Computed values

| compound | space group | case | measured | functional | remark | result |
|---|---|---|---|---|---|---|
| P43212 Cu2S(101) on P4/nmm CaHI(001) | - | - | - | r²SCAN+rVV10 | - | ideal work of separation (W_sep) 0.29 J/m^2; shortest nearest-neighbor distance across the interface 2.93 Å; potential step due to the interface dipole 0.33 eV |
| orthorhombic Mg8B5N10I | Imma, #74 | H_i | - | HSE06 hybrid DFT | - | trap level Et − Ev (1-/1+) 2.87 eV; trap depth Ec − Et (1-/1+) 1.06 eV |
| lithium niobate-type magnesium metatitanate | - | +2% equibiaxial strain in (10-10) | unstrained MgTiO3 (R-3): volume 10.25 Å³/atom (diffraction) | DFT (PBEsol) | - | atomic volume 10.4 Å3/atom |
| trigonal SrMgCu2As2 | P-3m1, #164 | - | - | DFT (PBEsol) | - | formation energy -0.59 eV/atom |
| hexagonal ZnTi5 | P-6m2, #187 | - | - | DFT (PBEsol) | - | average DOS within approximately ±0.2 eV of the Fermi level 0.984 states/eV per atom; modulus of rigidity (Hill average) 19.99 GPa; E_Hill 56.60 GPa; elastic modulus C11 142.8 GPa; elastic modulus C12 103.2 GPa; elastic modulus C13 78.67 GPa |
| orthorhombic Cu3FeO6 | Cmmm, #65 | - | - | r²SCAN+U | - | EFG tensor eigenvalue Vzz for Fe 9.68 ×10²¹ V/m²; EFG asymmetry parameter η at the Fe site 0.43 |
| Ta2PdS6 | C2/m | - | - | r²SCAN+rVV10 | - | Im ε_inter at ħω = 3 eV 8.9; Im ε_inter at ħω = 5 eV 9.9 |
| I-42d CuAlTe2(001) on Pbca PdSe2(001) | - | - | - | r²SCAN+rVV10 with HSE06 band edges | - | VBO (CuAlTe2 − PdSe2) -0.76 eV |
| monoclinic CrF5 (chromium pentafluoride) | C2/m, #12 | keeping the MoF5 lattice | - | HSE06+D3(BJ) | - | net magnetization 0.17 μ_B/atom |
| Mg4As2O | I4/mmm | - | - | DFT-LDA | - | minimum optical phonon frequency ω_min at the Γ point (imaginary modes negative) 119.9 1/cm; ⟨ε∞⟩ 9.261; directionally averaged long-wavelength refractive index 3.043 |
| hexagonal CsGa3(SeO3)2F6 | P63mc, #186 | - | - | r2SCAN meta-GGA | - | maximum phonon frequency 898 1/cm; zone-center wavenumber νLO of the highest longitudinal mode 898 1/cm; average phonon wavenumber 330 1/cm; Debye temperature θD from the average phonon frequency 633 K; widest gap in the phonon density of states 218 1/cm; vibrational zero-point energy 61.3 meV per atom |
| monoclinic Ge4O7 | P21/c, #14 | - | - | r2SCAN meta-GGA | - | net magnetization 0.00 μ_B/atom |
| tetragonal LaRh2GaSb | P4/nmm, #129 | - | - | r2SCAN meta-GGA | - | electronic DOS at the Fermi energy 0.87 per eV per atom |
| monoclinic Tl2ReCl2F4 | C2/m, #12 | - | - | r²SCAN+rVV10 | - | formation energy -1.86 eV/atom |
| orthorhombic Fe2GeO5 | Cmcm, #63 | - | - | r²SCAN+U | - | energy above the convex hull 49 meV per atom; mass per unit volume 4.95 g cm⁻³ |
| monoclinic Ba6Te3SeS2 | C2/m, #12 | temperature: 300 K | - | r²SCAN+rVV10 | - | median heat-carrier MFP 36 nm; median speed of heat-carrying phonons 1.7 km/s; median relaxation time of heat-carrying phonons 17 ps |
| triclinic C10H10N4O8U | P-1, #2 | - | - | r²SCAN+rVV10 | - | mean U Bader volume 15.1 Å3; mean C Bader volume 8.4 Å3; mean O Bader volume 17.1 Å3; mean N Bader volume 14.9 Å3; mean H Bader volume 4.0 Å3 |
| monoclinic LiAs (lithium monoarsenide) | P21/c, #14 | holes | - | r²SCAN+SOC | The undoped crystal's own electrons and holes change the coefficient by 10 μV/K or more up to 10¹⁹ per cm³ at 900 K, and the second set's often at heavier doping and lower temperature too. Those values hang on the gap, and on giving electrons and holes the same relaxation time. r2SCAN usually makes a gap too narrow. HSE06 gives these bands a gap of 0.98 eV | Seebeck coefficient at 300 K and a carrier concentration of 1e+18 cm⁻³ 507 μV/K; Seebeck coefficient at 300 K and a carrier concentration of 1e+19 cm⁻³ 310 μV/K; Seebeck coefficient at 300 K and a carrier concentration of 1e+20 cm⁻³ 126 μV/K; Seebeck coefficient at 300 K and a carrier concentration of 1e+21 cm⁻³ 34 μV/K |
| tetragonal Ti2ZnSb3 | P-4m2, #115 | - | - | r2SCAN meta-GGA | - | mean Ti Bader volume 11.7 Å3; mean Zn Bader volume 15.8 Å3; mean Sb Bader volume 27.4 Å3 |
| orthorhombic Bi2TeO6 | Cmce, #64 | - | - | r²SCAN+SOC | - | spin splitting ΔEVB 0.00 meV; spin-splitting coefficient αVB 0.00 eV Å; conduction-band spin splitting 0.00 meV; spin-splitting coefficient αCB 0.00 eV Å |
| tetragonal MgFe2CoC | P4/mmm, #123 | - | - | r2SCAN meta-GGA | - | largest spin magnetic moment in an atom-centered sphere 2.25 μ_B |
| Y2MnGa10 | I4/mmm | - | - | r2SCAN meta-GGA | - | gallium 4p occupation number per atom 2.2; normalized first moment of the occupied Ga 4p projected density of states about EF -4.04 eV |
| cubic Cu2ZnO4 | Fd-3m, #227 | - | - | r2SCAN meta-GGA | - | EFG asymmetry parameter η at the O site 0.00; absolute value of the nuclear quadrupole coupling constant of oxygen 0.935 MHz; O NQR frequency ν_NQR (highest line) 0.280 MHz |
| LaTaAs | P4/nmm | - | - | MS-PBEl | - | atomic volume 22.6 Å3/atom |
| orthorhombic Y6Rh5Pt | Cmmm, #65 | - | - | r2SCAN meta-GGA | - | mean net atomic charge of Y from Bader analysis 1.64 e; mean net atomic charge of Rh from Bader analysis -1.59 e; mean net atomic charge of Pt from Bader analysis -1.85 e |
| monoclinic C10H13ClN2O4S | C2/m, #12 | - | - | r²SCAN+rVV10 | - | energy above the convex hull 241 meV per atom; cohesive energy of the solid 4.62 eV/atom; mass per unit volume 1.56 g cm⁻³ |
| orthorhombic VO2 (vanadium dioxide) | Pbca, #61 | - | VO2 (monoclinic M1, P21/c): band gap 0.7 eV (approximate, insulating phase below 68 C) | HSE06 hybrid DFT | - | calculated band gap 1.71 eV |
| I4/mmm SrO2(001) on Immm LiC(011) | - | - | - | r²SCAN+rVV10 with HSE06 band edges | - | VBO (SrO2 − LiC) 0.27 eV; CBO (SrO2 − LiC) 0.33 eV |
| trigonal Ta2Tc5Ge2 | P3m1, #156 | - | - | r2SCAN meta-GGA | - | net magnetization 0.00 μ_B/atom |
| ErMoO4Cl | C2/m | Tm on Er's site, in the growth that favours it most | - | r²SCAN with HSE06 band edges | - | defect formation enthalpy with the Fermi energy at midgap 0.00 eV |
| triclinic AgBSe2 | P-1, #2 | (-111) facet, outermost layer Ag, subsurface Se, from the bulk band edges | - | r²SCAN+rVV10 | - | surface electron affinity (EA) 4.26 eV |
| triclinic Mg4TiN4 | P-1, #2 | (-221) facet, outermost layer Mg4TiN4, subsurface Mg4TiN4, from the bulk band edges | - | HSE06 hybrid DFT | - | surface electron affinity (EA) 1.84 eV |